{"formula": "sodium tantalum oxide", "sg": "Pm-3m", "case": "using the NaUO3 cell parameters", "xc": "PBEsol", "remark": "doubtful", "direction-averaged hole mass mh (harmonic mean) [m_0]": 1.753}
{"formula": "Ba2Cr7Ga2O22Sn2Zn2", "sg": "P-3m1", "xc": "r2SCAN+U", "electric field gradient (EFG) Vzz at barium nuclei [×10²¹ V/m²]": 2.32, "quadrupole asymmetry parameter for barium": 0.00, "absolute value of eQV_zz/h at the barium nucleus [MHz]": 13.3, "position of the highest-frequency peak in the barium NQR spectrum [MHz]": 6.63, "electric field gradient (EFG) Vzz at zinc nuclei [×10²¹ V/m²]": 1.48, "quadrupole asymmetry parameter for zinc": 0.00}
{"formula": "Nb2SSeTe2", "sg": "P3m1", "case": "P3m1-ordered, unlike-pair fraction 4%", "xc": "LDA", "density of states N(E) averaged over approximately EF ± 0.4 eV [states/eV per atom]": 0.815}
{"formula": "Ru2Sc3Zn", "sg": "P-3m1", "xc": "r²SCAN", "volume-normalized absorption cross section of a small nanosphere in water (400–700 nm) [μm²/μm³]": 16, "volume-normalized absorption cross section of a small nanosphere in water (700–1350 nm) [μm²/μm³]": 6.3}
{"formula": "C10H10O4", "sg": "P-1", "xc": "r2SCAN+rVV10", "mean atomic volume [A^3/atom]": 9, "measured": "volume = 9.77 Å³/atom (296 K, diffraction)"}
{"formula": "Ba2FeO6Zr", "sg": "Fm-3m", "xc": "HSE06", "density of states N(E) averaged over approximately EF ± 0.2 eV [states/eV per atom]": 0.125, "spin polarization near EF [%]": 100, "largest local spin magnetic moment μ_spin [μ_B]": 3.778}
{"formula": "zirconium", "sg": "R-3m", "xc": "r²SCAN", "L*": 81, "CIELAB a*": 1, "CIELAB yellow-blue coordinate b*": 1, "chroma in the CIE L*a*b* colour space": 1}
{"formula": "AsRhS", "sg": "Pca21", "xc": "r²SCAN", "explicit (electron-phonon) part of the temperature derivative of the energy gap at 300 K [meV/K]": -0.31, "electron-phonon zero-point renormalization of the band gap (fixed lattice) [meV]": -64, "electron-phonon renormalization of the band gap at 300 K (fixed lattice) [meV]": -121}